trigonal Hg2Mg2SSe3 in P3m1, #156 | r2SCAN meta-GGA | volume: 27 Å³/atom
orthorhombic Ag2AuPS4 in Fmm2, #42 | r2SCAN meta-GGA | volume: 22 Å³/atom
LaVON in P4/nmm | r2SCAN meta-GGA | volume: 17 Å³/atom
orthorhombic SrGe2 in Pnma, #62 | r2SCAN meta-GGA | volume: 27 Å³/atom [measured: SrGe2 (P-3m1): volume 25.11 Å³/atom (diffraction)]
wolframite-type MgMoO4 in P2/c, at 6 GPa | SCAN+rVV10 | volume: 10 Å³/atom [measured: MgMoO4 (C2/m) at ambient pressure: volume 13.23 Å³/atom (293 K, diffraction)]
Cr0.5Nb1.5B3 in Cmcm, #63, random solid solution | r2SCAN meta-GGA | volume: 10 Å³/atom
Ba3AgAu in Pnma | r2SCAN meta-GGA | volume: 41 Å³/atom
monoclinic HgCd2Te3 in Cc, #9 | r2SCAN+rVV10 | volume: 35 Å³/atom
tetragonal Hf2OCl5 in I4/mmm, #139, +2% equibiaxial strain in (001) | PET-OMat-S (machine-learned potential) | volume: 29 Å³/atom
rhombohedral Sc8CN3S3 in R-3m, #166 | r2SCAN meta-GGA | volume: 15 Å³/atom
monoclinic Ca2Ir2In in C2/c, #15 | r2SCAN meta-GGA | volume: 22 Å³/atom
Sc2GeTe4 in R-3m | vdW-DF-cx | volume: 28 Å³/atom